SmF3 (space group Pnma), electrons by r2SCAN + SOC -> S (300 K, doping 1e+18 cm⁻³) -705 μV/K, S (300 K, doping 1e+19 cm⁻³) -507 μV/K, S (300 K, doping 1e+20 cm⁻³) -310 μV/K, S (300 K, doping 1e+21 cm⁻³) -125 μV/K
Al2AsCuSe2(100) (space group I-4m2), film thickness 5.9 Å by PBEsol+D3(BJ) -> workfunction 4.7 eV
Sc3CSb (space group Pm-3m) by DFT (r2SCAN) -> interband imaginary permittivity ε″ at 3 eV 7.8, interband imaginary permittivity ε″ at 5 eV 8.3
Fm-3m TiN(100) on P-3m1 CaI2(0001) by r2SCAN+rVV10 with HSE06 band edges (remark: this method failed a lab check: a barrier's change between two metals on one substrate) -> n-type barrier height 0.40 eV, p-type barrier height 3.87 eV
GdNi (space group Cmcm) by revPBE+D3 -> formation energy -0.4 eV/atom; vs experiment: formation enthalpy = -60 kJ/mol, or -0.31 eV per atom (by direct synthesis calorimetry)
Ca3Ga2Ni4 (space group C2/m) by DFT (r2SCAN) -> Ga-site Vzz 10.5 ×10²¹ V/m², asymmetry parameter of the electric field gradient at Ga 0.27, absolute value of eQV_zz/h at the gallium nucleus 43.3 MHz, highest ν_NQR(Ga) 21.9 MHz
BaCaSiS4 (space group P21/m) by r2SCAN+rVV10 -> electron density-of-states effective mass 0.86 m_0, 300 K effective density of conduction-band states NC 2e+19 cm⁻³, E_CB2 − E_CB1 0.75 eV, hole effective mass mp* 1.2 m_0, hole density-of-states effective mass 1.8 m_0, effective DOS Nv (T = 300 K) 6.1e+19 cm⁻³
Cu8Zn3 (space group C2/m) by DFT (r2SCAN) -> CIELAB lightness L* 92, CIE a* 1, b* (CIELAB color) 29, C* 29
NH4PbCl3 (space group R3) by hybrid DFT (HSE06) -> theoretical band gap Eg 3.5 eV
Sc4AuAg2Al (space group R-3m), on the lattice of Sc4AuAg2In by DFT (r2SCAN) -> theoretical band gap Eg 0.0 eV
BaO6PuRh (space group P-31c) by DFT (r2SCAN) -> electron band mass 6.90 m_0
Ag2CaTe2 (space group P-3m1) by r2SCAN+rVV10 and r2SCAN -> frequency of the strongest IR mode 159 cm⁻¹, intensity of the strongest IR band 488 km/mol, total intensity of the IR-active modes 865 km/mol, max. polar LO freq. 211 cm⁻¹
Pm-3m TmMg(100) on Pnma La2TiO5(010) by r2SCAN+rVV10 with HSE06 band edges (remark: this method failed a lab check: a barrier's change between two metals on one substrate; 4f levels left out) -> n-type barrier height 0.573 eV, p-type barrier height 4.52 eV
bilayer CoBr2 by r2SCAN+rVV10 (remark: this method failed a lab check: normal stiffness) -> layer-breathing force constant per unit area (Kz) 44.3 GPa/nm
cobalt dioxide (space group Pbcn) by r2SCAN+U -> absolute value of eQV_zz/h at the oxygen nucleus 1.81 MHz, highest ν_NQR(O) 0.500 MHz
ClHIn (space group I4/mmm), external pressure of 6 GPa by PET-OMAD-S (machine-learned potential) -> lowest optical phonon frequency at Γ (imaginary shown as negative) 42.25 cm⁻¹